tetragonal BaO3Ti, at 4 gigapascals / rigid-ion Morse (force field) (remark: doubtful) / atomic volume 13 Å^3/atom; vs experimental value: BaO3Ti (P4mm) at ambient pressure: volume = 12.86 Å³/atom (diffraction)
B2 FeTi / r²SCAN / atomic volume 13 Å^3/atom; vs experimental value: volume = 13.18 Å³/atom (diffraction)